Computed values

We ran HSE on monoclinic Nb2Rb3S11 [P21/c] and found that its computed band-gap energy is 2.4 eV.

Experimentally, unstrained Ge2Hf (Cmcm) has a band gap of 0 eV (a metal, no gap). We ran HSE03+SOC on orthorhombic Ge2Hf [Cmcm] (-2% uniaxial strain along [001]) and found that its computed band-gap energy is 0.0 eV.

When tetragonal AlO6Pb2Ta [I4/m] (at 6 GPa) is calculated with HSE, the computed band-gap energy is 3.8 eV.

When HfTi2Se6 [C2/m] (-2.4% biaxial strain in the (001) plane) is calculated with v2-sregTM, the computed band-gap energy is 0.0 eV.

We ran HSE on CsK2Sc(PO4)2 [P-3m1] and found that its computed band-gap energy is 6.2 eV.

We ran HSE on orthorhombic ordered Cs0.5Rb0.5C [Pnma] and found that its computed band-gap energy is 4.7 eV.

When orthorhombic B3CuIr4 [Pmmm] is calculated with r²SCAN, the computed band-gap energy is 0.0 eV.

We ran HSE on tetragonal K2MnO7V2 [P-421m] and found that its computed band-gap energy is 3.3 eV.

We ran r2SCAN+rVV10 on Mg(ClO3)2·2H2O [P21/c] and found that its computed band-gap energy is 5.9 eV.

In experiments on BO2SeY (Cmc21), the band gap is 3.45 eV (optical). When orthorhombic BO2SeY [Cmc21] is calculated with GGA-PBEsol, the computed band-gap energy is 2.3 eV.

We ran r²SCAN on Sc4AsSeS2 [P2/m] and found that its computed band-gap energy is 0.0 eV.

When tetragonal Pd3Sc2Y [P4/mmm] is calculated with r2SCAN+rVV10, the computed band-gap energy is 0.0 eV.

We ran HSE on the (11-20) surface of Ti2RhN [R-3m] (4.4 Å film) and found that its computed band-gap energy is 0.0 eV.

We ran GGA-PBEsol on a film with its surfaces parallel to the (001) planes of Ag8Y3 (about 11 Å thick ({210} on the underlying cubic axes), with Au for the outermost Ag) and found that its computed band-gap energy is 0.0 eV.

When trigonal CrSe2Te4W2 [P3m1] (spins ferromagnetic) is calculated with HSE, the computed band-gap energy is 0.0 eV.

We ran HSE on monoclinic Lu2MoO6 [C2/c] and found that its computed band-gap energy is 3.2 eV.

We ran rev-vdW-DF2 on tetragonal CuHf2Mo [P4/mmm] and found that its computed band-gap energy is 0.0 eV.

When monoclinic PtS2Se2Sn [Pm] (on the lattice of TiPtS2Se2) is calculated with GW (G0W0@r2SCAN), the computed band-gap energy is 1.1 eV.

We ran HSE on monoclinic Br4CoRbTl [P21/m] and found that its computed band-gap energy is 4.0 eV.

When NiRe2O8 [P-3m1] (+3% biaxial strain in the (0001) plane) is calculated with LDA+U, the computed band-gap energy is 3.6 eV.

When Au2ZrTe3 [C2/m] is calculated with HSE, the computed band-gap energy is 0.7 eV.

We ran HSE on hexagonal N3SnZr4 [P63/mmc] and found that its computed band-gap energy is 0.0 eV.

Experimentally, SiO2 (P3221) has a band gap of 9.0 eV (quartz, approximate). When α-quartz SiO2 [P3221] is calculated with GGA-PBEsol, the computed band-gap energy is 5.7 eV.

When a (110) film of Pt8Pd (about 12 Å thick ({100} on the underlying cubic axes), with Ir for the outermost Pt) is calculated with GGA-PBEsol, the computed band-gap energy is 0.0 eV.

We ran HSE on Ag3Mg2P5O16 [P2/c] and found that its computed band-gap energy is 4.5 eV.

We ran HSE on Pt2Mo-type MoNi2 [Immm] (-4.5% biaxial strain in the (001) plane, other dimensions held) and found that its computed band-gap energy is 0.0 eV.

When hexagonal C2CdSSc4 [P-6m2] is calculated with HSE, the computed band-gap energy is 0.0 eV.

We ran r2SCAN-L on NbSn3S2Se6 [P3m1] and found that its computed band-gap energy is 0.0 eV.

When rhombohedral AsB5PSb3 [R3m] (+1.5% biaxial strain in the (10-10) plane, other dimensions held) is calculated with HSE, the computed band-gap energy is 1.0 eV.

We ran r²SCAN on tetragonal Ag2NiS4V [P-42m] and found that its computed band-gap energy is 0.2 eV.

When orthorhombic Be6O8Si [Pnma] is calculated with HSE, the computed band-gap energy is 8.7 eV.

When orthorhombic BaCsF6Mo [Imma] is calculated with HSE, the computed band-gap energy is 3.7 eV.